When CuFeO2 (R-3m) is measured, the saturation moment per atom is 1.25 μB (delafossite, rhombohedral, powder, in a saturating field, 8 K, pulsed-field magnetization). Calculations on delafossite CuFeO2 [R-3m] with r2SCAN+U yield a magnetisation of 0.00 T and a lead of parallel spins over the best other order of -10 meV per magnetic atom.
Calculations on S5Sr2ZnZr [Cmc2_1] with r2SCAN+SOC (remark: The undoped crystal's own electrons and holes change the coefficient by 10 μV/K or more up to 10¹⁸ per cm³ at 900 K, and the second set's often at heavier doping and lower temperature too. Those values hang on the gap, and on giving electrons and holes the same relaxation time. r2SCAN usually makes a gap too narrow. HSE06 gives these bands a gap of 1.73 eV) yield a undoped carriers of each sign (600 K) of 9e+14 per cm³ and a undoped carriers of each sign (900 K) of 9.3e+16 per cm³.
With DFT-PBEsol, we obtain for AgNi [R-3m] a bulk modulus of 154 GPa.
With DFT-r2SCAN, we obtain for GaP3Si [Pnma] a colour CIELAB (L*) of 74, a colour CIELAB (a*) of -1, a colour CIELAB (b*) of -1 and a colour CIELAB (C*) of 2.
Calculations on Ca2PF [Pmmn] with DFT-r2SCAN yield a net moment of 0.00 μB per atom.
With r2SCAN+rVV10, we obtain for K3O14V5 [P-1] (temperature: 300) a lattice thermal conductivity along c at 300 K by the Boltzmann equation in r2SCAN of 0.69 W/(m K).
With r2SCAN+rVV10 with HSE06 band edges, we obtain for In2Se3 [Cc] a p type limit above valence band of 0.12 eV and a n type limit below conduction band of -0.58 eV.
Calculations on CuMn2Br6 [Ibam] with r2SCAN+U+rVV10 yield a net moment of 0.00 μB per atom.